According to HSE06+D3(BJ), ZrHf2SSe5 (P3m1) (on the lattice of ZrPt2SSe5) has a calculated band gap of 0.00 eV.

According to r2SCAN, NASICON NaSn2(PO4)3 (#167) has a calculated band gap of 4.18 eV.

According to PBEsol+SOC, trigonal Hf4ZrS6Se4 (#156) has a calculated band gap of 0.39 eV.

At the r2SCAN+rVV10 level, orthorhombic Ba3GeTe4 (#31) shows a calculated band gap of 1.86 eV.

Experimentally, Ba5In4Te4S7 (Imm2) has a band gap of 2.13 eV (optical absorption edge). At the evGW0 level, orthorhombic Ba5In4Te4S7 (#44) (at the r2SCAN+rVV10 geometry) shows a calculated band gap of 2.71 eV.

At the HSE06 level, monoclinic UI2Br2 (#15) shows a calculated band gap of 1.99 eV.

At the r2SCAN level, AgCuHgSnSe4 (Ama2) shows a calculated band gap of 0.00 eV.

According to SCAN, rhombohedral magnesium gallium oxide (Mg2Ga2O5) (#160) has a calculated band gap of 3.08 eV.

When Cu2SiS3 (Cc) is measured, the band gap is 2.56 eV (powder). According to HSE06, monoclinic Cu2SiS3 has a calculated band gap of 2.52 eV.

According to HSE06, orthorhombic barium indium nitride (Ba3In2N4) (#52) has a calculated band gap of 2.07 eV.

According to HSE06, tetragonal Ca4PAsO (#107) has a calculated band gap of 2.05 eV.

At the HSE06 level, CsCaCuCl4 (P21/m) shows a calculated band gap of 4.54 eV.

At the r2SCANh level, hexagonal beryllium carbide (#186) shows a calculated band gap of 2.19 eV.

According to HSE06, Eu2YTaO6 (P21/c) has a calculated band gap of 2.09 eV.

According to r2SCAN, tetragonal Ba6CaMg intermetallic (#139) has a calculated band gap of 0.00 eV.

At the r2SCAN level, hexagonal Ca3Rh2In3 intermetallic (#189) shows a calculated band gap of 0.00 eV.